Laboratory data

## NdFe12B6 (SrNi12B6 type, R-3m, hexagonal axes, 57 atoms per cell, 298 K, metastable, impurity phases present)
Experimental results
unit cell volume: 600.9 Å³

## NiSb (NiAs type, P63/mmc, 4 atoms per cell)
Experimental results
unit cell volume: 69.1 Å³

## Na3SbS4 (tetragonal, P-421c, 16 atoms per cell, powder, structural analysis from earlier work)
Experimental results
unit cell volume: 373.7 Å³

## PuB2 (hexagonal, P6/mmm, Z = 1)
Experimental results
unit cell volume: 34.7 Å³

## BaNd2ZnO5 (tetragonal, I4/mcm, Z = 4, x-ray powder Rietveld refinement)
Experimental results
unit cell volume: 527.6 Å³

## Hf6FeBi2 (P-62m, 9 atoms per cell, polycrystal, powder XRD)
Experimental results
unit cell volume: 191.2 Å³

## BPH9C2 (P21/c, 52 atoms per cell, diffraction)
Experimental results
unit cell volume: 505.2 Å³

## SiO2 (P3221, Z = 3, diffraction)
Experimental results
unit cell volume: 112.9 Å³

## ZrPo (NiAs type, P63/mmc, Z = 2, 298 K)
Experimental results
unit cell volume: 97.2 Å³

## Pt3Zr (DO24, P63/mmc, Z = 4)
Experimental results
unit cell volume: 254.9 Å³

## PrBi2ClO4 (P4/mmm, 8 atoms per cell, diffraction)
Experimental results
unit cell volume: 138.2 Å³

## CeO2 (fluorite, Fm-3m, 12 atoms per cell)
Experimental results
unit cell volume: 159.2 Å³

## LiReO3 (LiNbO3 type, R3c, hexagonal axes, 30 atoms per cell, X-ray powder diffraction)
Experimental results
unit cell volume: 301.4 Å³

## Li6B4O9 (P21/c, Z = 4, 293 K, diffraction)
Experimental results
unit cell volume: 709.4 Å³

## MnAs2S2O4F12 (Fdd2, 168 atoms per cell, diffraction)
Experimental results
unit cell volume: 2487 Å³

## Y2MgSe4 (spinel, Fd-3m, 56 atoms per cell)
Experimental results
unit cell volume: 1549 Å³

## Rb2WBr6 (Fm-3m, Z = 4, diffraction)
Experimental results
unit cell volume: 1154 Å³

## ZrSiO4 (I41/amd, Z = 4, powder XRD)
Experimental results
unit cell volume: 260.7 Å³

## SiO2 (P41212, 12 atoms per cell, diffraction)
Experimental results
unit cell volume: 172.2 Å³

## ThNi2Si2 (I4/mmm, Z = 2, diffraction)
Experimental results
unit cell volume: 158.7 Å³

## Gd2Ge2O7 (Fd-3m, 88 atoms per cell, 295 K, powder XRD)
Experimental results
unit cell volume: 999.6 Å³

## Nb (bcc, Im-3m, 2 atoms per cell, 293 K)
Experimental results
unit cell volume: 36.04 Å³

## SrHBr (P4/nmm, 6 atoms per cell, diffraction)
Experimental results
unit cell volume: 131.9 Å³

## LiFeSi2O6 (C2/c, Z = 4, 298 K, diffraction)
Experimental results
unit cell volume: 416.8 Å³